{"compound": "Cu2PtCl6", "space_group": "No. 148", "method": "HSE", "theoretical direct band gap [eV]": 2.09}
{"compound": "Tl", "space_group": "P63/mmc", "method": "GGA-PBE", "electronic density of states near the Fermi level (within about 0.2 eV) [states/eV per atom]": 0.448, "mean Fermi speed [10⁵ m/s]": 10.54}
{"compound": "ZrHfC", "space_group": "No. 160", "method": "SevenNet-l3i5 (machine-learned potential)", "lowest zone-center optical phonon frequency (negative if imaginary) [cm⁻¹]": 131.7}
{"compound": "InAlN2", "space_group": "P3m1", "system": "-0.5% biaxial strain in the (0001) plane", "lab value": "Al0.5In0.5N (alloy, wurtzite, P63mc): optical gap = 2.56 eV (film, sputtered on sapphire, degenerate n-type 10^20-10^21 cm-3, Burstein-Moss shifted)", "method": "revPBE", "theoretical band gap [eV]": 0.87}
{"compound": "cubic BaF2", "system": "under 2 GPa", "lab value": "BaF2 (Fm-3m) at ambient pressure: smallest direct gap = 11.0 eV (far-UV reflectance)", "method": "GW (G0W0 from PBEsol)", "theoretical smallest direct gap [eV]": 10.05}
{"compound": "r-BS", "method": "r²SCAN", "ρ [g/cc]": 2.46, "E_hull (compound itself excluded from the hull) [meV per atom]": 6, "cohesive energy E_c [eV/atom]": 5.02}
{"compound": "Ba3SrNb2O9", "space_group": "No. 164", "method": "r2SCAN+rVV10", "magnetic moment [μB per atom]": 0.00}
{"compound": "Na3LaO2(O2)", "space_group": "No. 194", "method": "HSE", "theoretical band gap [eV]": 4.38}